Q: What does r2SCAN+U give for rhombohedral SrNiTi(PO₄)₃ (R3)?
A: The dE_g/dP is 126 meV/GPa, the calculated dE_g/d ln V is -5.56 eV, the calculated dE_g^dir/d ln V is -5.58 eV, the logarithmic volume derivative of the magnetic moment is 2.78 and the bulk modulus under hydrostatic loading is 44.1 GPa.

Q: What does r2SCAN meta-GGA give for Rb3HgNp2O9 (P-3m1)?
A: The cell volume per atom is 16.1 Å³ per atom.

Q: What does HSE06 + spin-orbit coupling give for holes in As2S5 (Fdd2)?
A: The Seebeck coefficient (1e+18 cm⁻³ doping, 600 K) is 711 μV/K, the Seebeck coefficient (1e+19 cm⁻³ doping, 600 K) is 513 μV/K, the Seebeck coefficient (1e+20 cm⁻³ doping, 600 K) is 316 μV/K and the Seebeck coefficient (1e+21 cm⁻³ doping, 600 K) is 133 μV/K.

Q: What does r2SCAN + spin-orbit coupling give for rhombohedral ScCrAs₂ (R-3m)?
A: The Sc orbital moment for magnetization along the c axis is -0.001 μ_B.

Q: What does r2SCAN + spin-orbit coupling give for electrons as charge carriers in orthorhombic MgCd₂O₃ (Cmc2₁)?
A: The Seebeck coefficient (1e+18 cm⁻³ doping, 300 K) is -308 μV/K, the Seebeck coefficient (1e+19 cm⁻³ doping, 300 K) is -133 μV/K and the Seebeck coefficient (1e+20 cm⁻³ doping, 300 K) is -37 μV/K.

Task: estimate the r2SCAN meta-GGA result for trigonal Li₂CeP₂ (P-3m1) (at 600 kelvin).
Answer: a-axis κ_ph within one 100 nm crystallite 3.6 W/m-K, lattice thermal conductivity along the b axis within a single 100 nm grain 3.6 W/m-K and grain-interior phonon thermal conductivity parallel to c at 100 nm grain size 1.6 W/m-K

Task: estimate the r2SCAN meta-GGA result for monoclinic La₂Cu₇Ga₃ (P2/m).
Answer: cell volume per atom 16.4 Å³ per atom

Task: estimate the HSE06 hybrid DFT result for hexagonal boron nitride (P-6m2) (uniaxial [1-100] strain of +2%).
Answer: calculated direct band gap 5.769 eV
Measurements on BN (hexagonal (layered), P63/mmc) find a smallest direct gap of 6.42 eV (film, 300 K, photocurrent excitation spectroscopy).

Q: What does r2SCAN meta-GGA give for Ba2Mg3Zn2 (C2/m)?
A: The mean atoms-in-molecules (AIM) basin volume for Ba is 33.5 Å³, the mean atoms-in-molecules (AIM) basin volume for Mg is 18.1 Å³ and the mean atoms-in-molecules (AIM) basin volume for Zn is 43.5 Å³.

Task: estimate the r2SCAN shifted to the HSE06 gap result for Pr2Mn3Sb4S12 (P-1).
Answer: static refractive index n(0) 3.00, clamped-ion dielectric permittivity ε(∞) 9.00, n at 589 nm 3.48, long-wavelength refractive-index anisotropy 0.270, birefringence at a wavelength of 589 nm 0.434 and direct absorption onset at α = 1 μm⁻¹ 2.15 eV

Task: estimate the r2SCAN+rVV10 result for orthorhombic BaCaZnP₂ (Cmc2₁) (at 600 kelvin).
Answer: 50% thermal conductivity accumulation frequency at 100 nm grain size 51 cm⁻¹ and 90% thermal conductivity accumulation frequency at 100 nm grain size 138 cm⁻¹

Q: What does r2SCAN meta-GGA give for tetragonal Nb₄CoSi (P4/mcc)?
A: The ρλ figure of merit along the worst transport axis is 20.0 ×10⁻¹⁶ Ω m².